Calculated properties

[r2SCAN meta-GGA] Fe3Ni12Ga in P4/mmm, tetragonal: shear modulus = 104 GPa, Young's modulus = 267 GPa, Poisson ratio = 0.29, density = 8.96 g/cm³, hydrostatic bulk modulus = 208 GPa, universal anisotropy index = 0.85
[r2SCAN meta-GGA] L10 PdAg in P4/mmm, tetragonal: shear modulus = 44 GPa, Young's modulus = 118 GPa
[r2SCAN meta-GGA] YbGa2Al2 in I4/mmm, tetragonal: shear modulus = 41.6 GPa, Young's modulus = 104 GPa, Poisson ratio = 0.25, density = 6.39 g/cm³, hydrostatic bulk modulus = 69.9 GPa, universal anisotropy index = 0.07
[r2SCAN meta-GGA] BaCdPF in P4/nmm, tetragonal: shear modulus = 29.2 GPa, Young's modulus = 73.9 GPa, Poisson ratio = 0.27, density = 5.53 g/cm³, hydrostatic bulk modulus = 52.0 GPa, universal anisotropy index = 0.36
[r2SCAN meta-GGA] dhcp samarium in P6_3/mmc, hexagonal: shear modulus = 20.3 GPa, Young's modulus = 51.4 GPa, Poisson ratio = 0.26, density = 7.38 g/cm³, hydrostatic bulk modulus = 36.0 GPa, universal anisotropy index = 0.14 [expt.: Sm (R-3m): Poisson's ratio = 0.274 (polycrystal, 295 K), bulk modulus = 36 GPa (298 K); Sm (trigonal, R-3m): shear modulus = 19.5 GPa; Sm (α, R-3m): density = 7.536 g/cm³ (293 K); Sm (α-Sm, R-3m): Young's modulus = 49.7 GPa]
[r2SCAN meta-GGA] BaAuGa2Sn in I4mm, tetragonal: shear modulus = 23.1 GPa, Young's modulus = 61.1 GPa, Poisson ratio = 0.32, density = 7.96 g/cm³, hydrostatic bulk modulus = 57.7 GPa, universal anisotropy index = 0.24
[r2SCAN+U] Cu7V6O19 in P-1, triclinic: shear modulus = 37.4 GPa, Young's modulus = 104 GPa, Poisson ratio = 0.39, density = 5.20 g/cm³, hydrostatic bulk modulus = 151 GPa, universal anisotropy index = 0.74
[r2SCAN+rVV10] tetraarsenic triselenide in R-3m, rhombohedral: shear modulus = 25.0 GPa, Young's modulus = 61.7 GPa, Poisson ratio = 0.24, density = 5.55 g/cm³, hydrostatic bulk modulus = 27.2 GPa, universal anisotropy index = 4.1
[r2SCAN meta-GGA] NiPd4Cu4 in I4/mmm, tetragonal: shear modulus = 59.7 GPa, Young's modulus = 161 GPa, Poisson ratio = 0.35, density = 10.5 g/cm³, hydrostatic bulk modulus = 173 GPa, universal anisotropy index = 1.4
[r2SCAN+U] LaBiCrO6 in Cc, monoclinic: shear modulus = 48 GPa, Young's modulus = 129 GPa
[r2SCAN meta-GGA] Sr3HfTi2O9 in P-3m1, trigonal: shear modulus = 113 GPa, Young's modulus = 282 GPa, Poisson ratio = 0.24, density = 6.00 g/cm³, hydrostatic bulk modulus = 182 GPa, universal anisotropy index = 0.04
[r2SCAN meta-GGA] Fe2Pt3Al in Cmmm, orthorhombic: shear modulus = 92.2 GPa, Young's modulus = 242 GPa, Poisson ratio = 0.31, density = 14.3 g/cm³, hydrostatic bulk modulus = 212 GPa, universal anisotropy index = 0.44
[r2SCAN+U] Sr6PbFe4O10Cl6 in P4/mmm: shear modulus = 25 GPa, Young's modulus = 65 GPa
[r2SCAN meta-GGA] Ti4V3 in P21/m: shear modulus = 42 GPa, Young's modulus = 112 GPa
[r2SCAN meta-GGA] PdAg2Sn4 in C2/m, monoclinic: shear modulus = 24.8 GPa, Young's modulus = 66.9 GPa, Poisson ratio = 0.35, density = 8.42 g/cm³, hydrostatic bulk modulus = 71.7 GPa, universal anisotropy index = 0.58
[r2SCAN meta-GGA] Mg5Hf3 in P4/mmm, tetragonal: shear modulus = 22.6 GPa, Young's modulus = 59.2 GPa, Poisson ratio = 0.31, density = 6.09 g/cm³, hydrostatic bulk modulus = 46.8 GPa, universal anisotropy index = 7.8
[r2SCAN meta-GGA] K3Na3Nb8O15(PO4)5 in R32, rhombohedral: shear modulus = 55.3 GPa, Young's modulus = 141 GPa, Poisson ratio = 0.27, density = 3.84 g/cm³, hydrostatic bulk modulus = 104 GPa, universal anisotropy index = 0.47
[r2SCAN meta-GGA] BaCa4Co2N4 in P4/ncc, tetragonal: shear modulus = 35.0 GPa, Young's modulus = 90.2 GPa, Poisson ratio = 0.29, density = 3.74 g/cm³, hydrostatic bulk modulus = 70.1 GPa, universal anisotropy index = 0.21
[r2SCAN meta-GGA] Sr2AlO3Br in P2_1/c, monoclinic: shear modulus = 17 GPa, Young's modulus = 47 GPa
[r2SCAN+U] MnGaF5 in C2/c, monoclinic: shear modulus = 36 GPa, Young's modulus = 95 GPa
[r2SCAN+rVV10] MgV2O5 in Cmcm, orthorhombic: shear modulus = 40 GPa, Young's modulus = 108 GPa
[r2SCAN+U] Mg14NiMnO16 in P4/mmm, tetragonal: shear modulus = 127 GPa, Young's modulus = 304 GPa, Poisson ratio = 0.20, density = 3.92 g/cm³, hydrostatic bulk modulus = 168 GPa, universal anisotropy index = 0.13
[r2SCAN meta-GGA] Heusler LuCu2In in Fm-3m: shear modulus = 47.5 GPa, Young's modulus = 123 GPa, Poisson ratio = 0.30, density = 10.1 g/cm³, hydrostatic bulk modulus = 102 GPa, universal anisotropy index = 0.62
[r2SCAN meta-GGA] CuAu4Si in P-1, triclinic: shear modulus = 23.4 GPa, Young's modulus = 66.1 GPa, Poisson ratio = 0.41, density = 14.5 g/cm³, hydrostatic bulk modulus = 126 GPa, universal anisotropy index = 1.3
[r2SCAN meta-GGA] thortveitite-type calcium pyroarsenate in C2/m, monoclinic: shear modulus = 38.8 GPa, Young's modulus = 102 GPa, Poisson ratio = 0.31, density = 3.59 g/cm³, hydrostatic bulk modulus = 87.3 GPa, universal anisotropy index = 1.5
[r2SCAN meta-GGA] Y5ScAu6 in Immm, orthorhombic: shear modulus = 30.1 GPa, Young's modulus = 81.8 GPa, Poisson ratio = 0.36, density = 10.3 g/cm³, hydrostatic bulk modulus = 96.3 GPa, universal anisotropy index = 0.00
[r2SCAN meta-GGA] δ-dinickel silicide: shear modulus = 72 GPa, Young's modulus = 194 GPa [expt.: Young's modulus = 160.88 GPa]
[r2SCAN meta-GGA] Cd4BeS5 in I-4, tetragonal: shear modulus = 23.1 GPa, Young's modulus = 62.2 GPa, Poisson ratio = 0.34, density = 4.54 g/cm³, hydrostatic bulk modulus = 66.3 GPa, universal anisotropy index = 0.90
[r2SCAN+U] Mg2NbMoO6 in R3, rhombohedral: shear modulus = 90.4 GPa, Young's modulus = 232 GPa, Poisson ratio = 0.29, density = 4.99 g/cm³, hydrostatic bulk modulus = 180 GPa, universal anisotropy index = 0.22
[r2SCAN meta-GGA] Er2OS2 in P2_1/c, monoclinic: shear modulus = 49.6 GPa, Young's modulus = 128 GPa, Poisson ratio = 0.29, density = 7.39 g/cm³, hydrostatic bulk modulus = 101 GPa, universal anisotropy index = 0.24
[r2SCAN meta-GGA] BaZn2O3 in Cmc2_1, orthorhombic: shear modulus = 30 GPa, Young's modulus = 83 GPa
[r2SCAN+rVV10] α-zirconium nitride iodide: shear modulus = 28 GPa, Young's modulus = 69 GPa